First-principles data

crystal  space group  experimental value  method  result
trigonal RbTl$_{3}$Mn$_{2}$Cl$_{9}$  P$\bar{3}$m1  -  r2SCAN+U+rVV10  magnetisation μ$_{0M}$ 0.24 T; spin polarization ratio at the Fermi level 100 %
triclinic KMoH$_{2}$Cl$_{8}$  P$\bar{1}$  -  r2SCAN+U+rVV10  magnetisation μ$_{0M}$ 0.038 T
rhombohedral Ce$_{2}$Ir$_{3}$Be  R$\bar{3}$m  -  r²SCAN  magnetisation μ$_{0M}$ 0.093 T; spin polarization ratio at the Fermi level 57 %
tetragonal Nb$_{2}$CrSi$_{2}$  P4/mbm  -  r²SCAN  magnetisation μ$_{0M}$ 0.37 T; spin polarization ratio at the Fermi level 61 %
monoclinic Eu$_{2}$V$_{2}$O$_{7}$  C2/m  -  r²SCAN  magnetisation μ$_{0M}$ 0.95 T; spin polarization ratio at the Fermi level 100 %
trigonal Ce$_{2}$GeCl$_{2}$  P$\bar{3}$m1  -  r2SCAN+rVV10  magnetisation μ$_{0M}$ 0.16 T
CuSnF6  C2/c  -  r²SCAN  magnetisation μ$_{0M}$ 0.11 T
orthorhombic Cs$_{2}$AgF$_{4}$  Cmce  saturation moment per atom 0.1143 μB (K2NiF4-type layered perovskite, powder, 5 K, field-magnetization scan)  r²SCAN  magnetisation μ$_{0M}$ 0.078 T
Yb2CuGe4O12  P-1  -  r²SCAN  magnetisation μ$_{0M}$ 0.048 T
Pt3CrO8  P63mc  -  r²SCAN  magnetisation μ$_{0M}$ 0.17 T; spin polarization ratio at the Fermi level 100 %
trigonal SrZnPdF$_{6}$  P312  -  r²SCAN  magnetisation μ$_{0M}$ 0.17 T
orthorhombic Sc$_{2}$VO$_{5}$  Pna2$_{1}$  -  r2SCAN+U  magnetisation μ$_{0M}$ 0.13 T
orthorhombic CeTiAsO$_{2}$  Cmcm  -  r²SCAN  magnetisation μ$_{0M}$ 0.13 T; spin polarization ratio at the Fermi level 82 %
triclinic Li$_{3}$Ni$_{4}$FeO$_{8}$  P$\bar{1}$  -  r2SCAN+U  magnetisation μ$_{0M}$ 0.41 T
Ba2ZnSbO6  Fm-3m  -  r²SCAN  magnetisation μ$_{0M}$ 0.085 T; spin polarization ratio at the Fermi level -99 %
triclinic NaLi$_{2}$MnBr$_{6}$  P1  -  r2SCAN+U+rVV10  magnetisation μ$_{0M}$ 0.19 T
orthorhombic Cr$_{2}$Co$_{3}$Ir$_{3}$  Amm2  -  r²SCAN  magnetisation μ$_{0M}$ 0.16 T; spin polarization ratio at the Fermi level -19 %
orthorhombic cadmium manganite  Fddd  -  r2SCAN+U  magnetisation μ$_{0M}$ 0.00 T; energy gain of the FM state over the most stable alternative spin configuration -36.2 meV per magnetic atom
Ca2YMg3  P4/mmm  -  r²SCAN  magnetisation μ$_{0M}$ 0.022 T; spin polarization ratio at the Fermi level -5 %
monoclinic LaCe$_{3}$Ti$_{4}$O$_{12}$  Pm  -  r2SCAN+U  magnetisation μ$_{0M}$ 0.33 T
orthorhombic V$_{6}$Mn$_{5}$Ga  Immm  -  r²SCAN  magnetisation μ$_{0M}$ 0.033 T; spin polarization ratio at the Fermi level 33 %
orthorhombic Y$_{3}$Ru$_{4}$Ga$_{4}$  Immm  -  r²SCAN  magnetisation μ$_{0M}$ 0.095 T; spin polarization ratio at the Fermi level -1 %
trigonal HgNpS$_{2}$  P$\bar{3}$m1  -  r2SCAN+rVV10  magnetisation μ$_{0M}$ 0.31 T
rhombohedral Mn$_{2}$Fe$_{3}$Nb(PO$_{4}$)$_{6}$  R3  -  r2SCAN+U  magnetisation μ$_{0M}$ 0.13 T